First-principles data

With r2SCAN+U, we obtain for WNiHoNaO$_6$ (P2$_1$) a C$_V$,m at 50 K of 30 J/(mol K), a C$_V$,m at 100 K of 83 J/(mol K), a C$_V$,m at 200 K of 156 J/(mol K), a C$_V$,m at 298 K of 193 J/(mol K), a C$_V$,m at 600 K of 232 J/(mol K) and a C$_V$,m at 1000 K of 243 J/(mol K). Calculations on Y4IrSi3 (Pmm2) with DFT (r2SCAN) yield a formation energy relative to the convex hull of 43 meV per atom, an atomization energy per atom of 5.60 eV per atom, an electronic density of states at the Fermi level N(E$_F$) of 0.61 per eV per atom, a bare Sommerfeld coefficient of 11.44 mJ/(mol K²), a theoretical density of 5.99 g/cm3 and a formation enthalpy with spin-orbit coupling of -0.901 eV per atom. Calculations on chalcopyrite GaCuTe$_2$ (I$\bar{4}$2d) with DFT (PBEsol) yield a direction-averaged CLTE at room temperature of 8.274 10⁻⁶/K, a Grüneisen constant γ at room temperature of 0.934, a heat capacity at room temperature under constant pressure of 96.52 J/(mol K) and an entropy at 298.15 K of 161.08 J/(mol K). Experiment gives GaCuTe2 (I-42d) a linear thermal expansion coefficient of 6.9 10⁻⁶/K (chalcopyrite, 300 K). Calculations on Ru (Pm$\bar{3}$n) with PBEsol+DMFT yield an electronic specific heat coefficient C$_{el}$/T of 4.299 mJ/(mol K²). When Ru (P63/mmc) is measured, the Sommerfeld coefficient is 2.95 mJ/(mol K²) (from 1.5 to 4 K, from the heat capacity). Calculations on RhCr$_3$N (Pm$\bar{3}$m) with DFT (r2SCAN) yield a formation energy relative to the convex hull of 69 meV per atom, an atomization energy per atom of 4.47 eV per atom, an electronic density of states at the Fermi level N(E$_F$) of 0.74 per eV per atom, a bare Sommerfeld coefficient of 8.65 mJ/(mol K²) and a theoretical density of 7.48 g/cm3. Calculations on Sc4CuGa3 (Pmm2) with DFT (r2SCAN) yield a formation energy relative to the convex hull of 53 meV per atom, an atomization energy per atom of 4.12 eV per atom, an electronic density of states at the Fermi level N(E$_F$) of 0.65 per eV per atom, a bare Sommerfeld coefficient of 12.32 mJ/(mol K²) and a theoretical density of 4.94 g/cm3. Calculations on Ga$_2$NiRh$_3$(11$\bar{2}$0) surface (P$\bar{3}$m1) (film 4.2 angstroms in thickness) with PBEsol+DMFT yield an electronic specific heat coefficient C$_{el}$/T of 27.972 mJ/(mol K²). Calculations on WMo$_2$TaN$_2$ (P4mm) with PBEsol+DMFT yield an electronic specific heat coefficient C$_{el}$/T of 5.640 mJ/(mol K²). Calculations on SnSc$_4$S$_8$ (C2/m) with r2SCAN, quasi-harmonic to first order, at constant pressure, with the electrons' part, if any yield a heat capacity at constant pressure at room temperature (r2SCAN) of 295 J/(mol K). With r2SCAN+rVV10, we obtain for amorphous Zn46In35Sn19 oxide (remark: a learned potential made the glass) a vibrational entropy at room temperature of 2.68 k_B per atom and a zero-point vibrational energy of 60.7 meV per atom. With PBEsol+DMFT, we obtain for TiReSTe3 (P3m1) an electronic specific heat coefficient C$_{el}$/T of 10.458 mJ/(mol K²). Calculations on ScZrZn2 (Cmcm) with DFT (r2SCAN) yield a formation energy relative to the convex hull of 16 meV per atom, an atomization energy per atom of 3.51 eV per atom, an electronic density of states at the Fermi level N(E$_F$) of 0.63 per eV per atom, a bare Sommerfeld coefficient of 5.92 mJ/(mol K²) and a theoretical density of 6.02 g/cm3. With r2SCAN+rVV10, we obtain for RhCrTe$_4$ (P2/m) a formation energy relative to the convex hull of 58 meV per atom, an atomization energy per atom of 3.64 eV per atom, an electronic density of states at the Fermi level N(E$_F$) of 0.49 per eV per atom, a bare Sommerfeld coefficient of 6.96 mJ/(mol K²), a theoretical density of 7.36 g/cm3 and a formation enthalpy with spin-orbit coupling of -0.382 eV per atom. With DFT (r2SCAN), we obtain for Ga$_3$Zn$_3$Ta (R$\bar{3}$m) a formation energy relative to the convex hull of 0.0 meV per atom, an atomization energy per atom of 3.13 eV per atom, an electronic density of states at the Fermi level N(E$_F$) of 0.19 per eV per atom, a bare Sommerfeld coefficient of 3.15 mJ/(mol K²), a theoretical density of 8.38 g/cm3 and a formation enthalpy with spin-orbit coupling of -0.147 eV per atom. Calculations on Au$_3$La$_4$Ge (Pmm2) with DFT (r2SCAN) yield a formation energy relative to the convex hull of 32 meV per atom, an atomization energy per atom of 4.62 eV per atom, an electronic density of states at the Fermi level N(E$_F$) of 0.77 per eV per atom, a bare Sommerfeld coefficient of 14.40 mJ/(mol K²), a theoretical density of 9.09 g/cm3 and a formation enthalpy with spin-orbit coupling of -0.913 eV per atom. With DFT (r2SCAN), we obtain for ordered Zr$_{2.5}$Ti$_{0.5}$In$_2$ (P4/mmm) a formation energy relative to the convex hull of 39 meV per atom, an atomization energy per atom of 4.61 eV per atom, an electronic density of states at the Fermi level N(E$_F$) of 0.87 per eV per atom, a bare Sommerfeld coefficient of 10.25 mJ/(mol K²) and a theoretical density of 7.36 g/cm3. Calculations on amorphous Zr72Ti18N10 with DFT (r2SCAN) (remark: a learned potential made the glass; some cells are partly ordered) yield a vibrational entropy at room temperature of 4.13 k_B per atom and a zero-point vibrational energy of 33.5 meV per atom. With DFT (r2SCAN), we obtain for Ba2Cu7(AsO4)6 (P-1) a C$_V$,m at 50 K of 144 J/(mol K), a C$_V$,m at 100 K of 343 J/(mol K), a C$_V$,m at 200 K of 589 J/(mol K), a C$_V$,m at 298 K of 729 J/(mol K), a C$_V$,m at 600 K of 889 J/(mol K) and a C$_V$,m at 1000 K of 940 J/(mol K). With PBEsol+DMFT, we obtain for VWN (C2/m) an electronic specific heat coefficient C$_{el}$/T of 5.121 mJ/(mol K²). Calculations on VAs (I4$_1$md) with PBEsol+DMFT yield an electronic specific heat coefficient C$_{el}$/T of 0.964 mJ/(mol K²). Calculations on Zn$_{16}$Y$_2$Si (R3m) with DFT (r2SCAN) yield a formation energy relative to the convex hull of 33 meV per atom, an atomization energy per atom of 2.17 eV per atom, an electronic density of states at the Fermi level N(E$_F$) of 0.22 per eV per atom, a bare Sommerfeld coefficient of 9.9 mJ/(mol K²) and a theoretical density of 7.06 g/cm3. With PBEsol+DMFT, we obtain for Mn$_2$PtFe$_3$ (Cmmm) an electronic specific heat coefficient C$_{el}$/T of 60.60 mJ/(mol K²). With DFT (r2SCAN), we obtain for IrPSe (Pca21) a C$_V$,m at 50 K of 10.2 J/(mol K), a C$_V$,m at 100 K of 32.1 J/(mol K), a C$_V$,m at 200 K of 56.1 J/(mol K), a C$_V$,m at 298 K of 65.1 J/(mol K), a C$_V$,m at 600 K of 72.3 J/(mol K) and a C$_V$,m at 1000 K of 73.8 J/(mol K). With DFT (r2SCAN), we obtain for Ba3MgGe2 (Ibam) a vibrational entropy S$_{vib}$ at T = 50 K of 52.8 J/(mol K), a vibrational entropy S$_{vib}$ at T = 100 K of 123.6 J/(mol K), a vibrational entropy S$_{vib}$ at T = 200 K of 216.0 J/(mol K), a vibrational entropy S$_{vib}$ at T = 298 K of 273.6 J/(mol K), a vibrational entropy S$_{vib}$ at T = 600 K of 376.8 J/(mol K) and a vibrational entropy S$_{vib}$ at T = 1000 K of 453.0 J/(mol K). Calculations on Zn$_2$MoTi$_3$ (Cmmm) with DFT (r2SCAN) yield a formation energy relative to the convex hull of 2 meV per atom, an atomization energy per atom of 4.00 eV per atom, an electronic density of states at the Fermi level N(E$_F$) of 0.96 per eV per atom, a bare Sommerfeld coefficient of 13.62 mJ/(mol K²) and a theoretical density of 6.61 g/cm3. Calculations on CuC$_2$N$_3$ (Cmcm) with r2SCAN+rVV10 yield a C$_V$,m at 50 K of 28.2 J/(mol K), a C$_V$,m at 100 K of 51.6 J/(mol K), a C$_V$,m at 200 K of 81.6 J/(mol K), a C$_V$,m at 298 K of 98.4 J/(mol K), a C$_V$,m at 600 K of 120.6 J/(mol K) and a C$_V$,m at 1000 K of 133.8 J/(mol K). Calculations on Cu$_4$Sc$_3$Ge$_2$Si$_2$ (Immm) with DFT (r2SCAN) yield a formation energy relative to the convex hull of 31 meV per atom, an atomization energy per atom of 4.69 eV per atom, an electronic density of states at the Fermi level N(E$_F$) of 0.21 per eV per atom, a bare Sommerfeld coefficient of 5.4 mJ/(mol K²) and a theoretical density of 5.79 g/cm3. With DFT (r2SCAN), we obtain for MoTiGe (Pnma) a formation energy relative to the convex hull of 0.0 meV per atom, an atomization energy per atom of 5.24 eV per atom, an electronic density of states at the Fermi level N(E$_F$) of 0.45 per eV per atom, a bare Sommerfeld coefficient of 3.21 mJ/(mol K²) and a theoretical density of 7.60 g/cm3. With DFT (r2SCAN), we obtain for Nb4ZnC2P (P-6m2) a formation energy relative to the convex hull of 54 meV per atom, an atomization energy per atom of 6.39 eV per atom, an electronic density of states at the Fermi level N(E$_F$) of 0.29 per eV per atom, a bare Sommerfeld coefficient of 5.44 mJ/(mol K²) and a theoretical density of 7.23 g/cm3. With DFT (r2SCAN), we obtain for SnIn$_2$AgSr (I4mm) a formation energy relative to the convex hull of 0.0 meV per atom, an atomization energy per atom of 2.98 eV per atom, an electronic density of states at the Fermi level N(E$_F$) of 0.18 per eV per atom, a bare Sommerfeld coefficient of 2.10 mJ/(mol K²), a theoretical density of 6.68 g/cm3 and a formation enthalpy with spin-orbit coupling of -0.438 eV per atom. With DFT (r2SCAN), we obtain for AlFeCu$_2$ (P4/mmm) a formation energy relative to the convex hull of 86 meV per atom, an atomization energy per atom of 4.12 eV per atom, an electronic density of states at the Fermi level N(E$_F$) of 0.48 per eV per atom, a bare Sommerfeld coefficient of 4.56 mJ/(mol K²) and a theoretical density of 7.21 g/cm3. With DFT (r2SCAN), we obtain for RuNbCa (P4/nmm) a formation energy relative to the convex hull of 104 meV per atom, an atomization energy per atom of 5.04 eV per atom, an electronic density of states at the Fermi level N(E$_F$) of 0.80 per eV per atom, a bare Sommerfeld coefficient of 5.67 mJ/(mol K²) and a theoretical density of 5.60 g/cm3.